First-principles data

## tetragonal Rh-Pt compound RhPt4 (I4/m), (110) slab, 8.7 Å film
SOGGA results
density of states within about 0.2 eV of the Fermi level: 1.785 states/eV per atom

## monoclinic K3Y2AcO6 (potassium yttrium actinium oxide) (C2/m)
r²SCAN shifted to the HSE06 gap results
onset of direct absorption at 1 per μm: 5.28 eV
computed onset above band gap: 0.30 eV
onset of direct absorption at 10 per μm: 5.77 eV
direct absorption at 589 nm: 0.00 per μm
efficiency of an ideal solar cell 0.5 μm thick by direct absorption: 0.0 %

## monoclinic SnHgCu2Se3S (Cm), erbium on the mercury site
r²SCAN with HSE06 band edges results
remark: 4f levels left out
transition level above valence band (+1/0): 0.40 eV
transition level below conduction band (+1/0): 0.01 eV

## perovskite ZrBaS3 (Pnma), at 300 K
r²SCAN+rVV10 results
lattice thermal conductivity (a): 1.9 W/(m K)
lattice thermal conductivity (b): 2.1 W/(m K)
lattice thermal conductivity (c): 1.8 W/(m K)
experiment: thermal conductivity 1.55 W/(m K) (295 K, time-domain thermoreflectance)

## Ba2NiCuAs2 (P-6m2)
r2SCAN results
quadrupole coupling size (Cu): 48.7 MHz
highest NQR line (Cu): 24.4 MHz

## tetragonal HfSiO4 (I4_1/amd)
r2SCAN results
rms displacement along one axis at 0 K (Hf): 0.026 Å
rms displacement along one axis at 0 K (Si): 0.037 Å
rms displacement along one axis at 0 K (O): 0.053 Å

## triclinic Ni3As2O8 (P-1)
r²SCAN+U results
rms displacement along one axis at 0 K (Ni): 0.042 Å
rms displacement along one axis at 0 K (As): 0.034 Å
rms displacement along one axis at 0 K (O): 0.055 Å

## tetragonal Mn-Fe-Co compound MnFeCo2 (I-4m2), neutral manganese vacancy, 32-atom cell, from the pure elements
HSE06 results
remark: doubtful: it includes the strain energy of another functional's geometry
defect formation energy: 0.71 eV

## triclinic C8H15AlN4O8P2 (P-1)
r²SCAN+rVV10 results
bulk modulus: 23 GPa

## C7H19Cl2N3OPtS (Cc)
r²SCAN+rVV10 results
cohesive energy with spin-orbit coupling: 3.99 eV/atom

## tetragonal Zn2GeSiN4 (I-4), hydrogen interstitial
r²SCAN with HSE06 band edges results
transition level above valence band (+1/-1): 3.30 eV
transition level below conduction band (+1/-1): 0.71 eV

## tetragonal HgBa2Se2F2 (P-4m2)
HSE12 results
computed band gap: 2.45 eV

## full-Heusler AlMnCo2
r2SCAN results
mean linear thermal expansion (100 K): 4.8 ppm/K
mean linear thermal expansion (200 K): 9.2 ppm/K
mean linear thermal expansion (300 K): 10.8 ppm/K
mean linear thermal expansion (400 K): 11.5 ppm/K
mean linear thermal expansion (500 K): 12.0 ppm/K
mean linear thermal expansion (700 K): 12.6 ppm/K

## cubic Zn2Ge3O8 (P4_332)
r2SCAN results
quadrupole coupling size (Ge): 16.2 MHz
highest NQR line (Ge): 2.63 MHz

## trigonal CdHgZnTe3 (cadmium mercury zinc telluride) (P3m1)
r2SCAN results
volume: 33.0 Å³/atom

## monoclinic Mo-Rh-Pt compound Mo2Rh5Pt2 (C2/m)
r2SCAN results
volume: 14.5 Å³/atom

## tetragonal Ca2Ni3CuAs4 (calcium nickel copper arsenide) (P-4m2)
r2SCAN results
states at the Fermi level per eV per atom of its element (Ca 3d): 0.16
states at the Fermi level per eV per atom of its element (Ni 3d): 0.50
states at the Fermi level per eV per atom of its element (Cu 3d): 0.13
states at the Fermi level per eV per atom of its element (As 4s): 0.031
states at the Fermi level per eV per atom of its element (As 4p): 0.30

## rhombohedral Zn4Hg2S5Se (R3m), -1% biaxial strain in the (0001) plane
HSE06 results
lowest optical phonon at the zone centre (negative if imaginary): 23.45 cm⁻¹

## monoclinic Ca7Mg2N6 (calcium magnesium nitride) (C2/m)
r2SCAN results
strongest infrared line: 364 cm-1
strongest infrared line's intensity: 2841 km/mol
total infrared intensity: 13881 km/mol
highest polar longitudinal frequency: 569 cm-1

## monoclinic Mg-In-Sn compound Mg3In2Sn2 (C2/m)
r2SCAN results
resistivity times mean free path along worst axis: 24.5 ×10⁻¹⁶ Ω m²

## Cu16Cd8Sn7MoTe24Se7F (Cm)
r²SCAN+rVV10 results
energy of formation: -0.28 eV/atom

## monoclinic ZnNaPO4 (P2_1/c), sodium on the zinc site
r²SCAN with HSE06 band edges results
remark: further charges may be stable
emission width at 300 K (electron capture at charge 0): 0.81 eV

## Dy2MnPdO6 (P21/c)
r²SCANh results
remark: 4f levels left out
computed least direct gap: 2.02 eV

## Sr2ZnBiN (P21/m)
r²SCAN+rVV10 and r²SCAN results
mean longitudinal polar phonon: 30 meV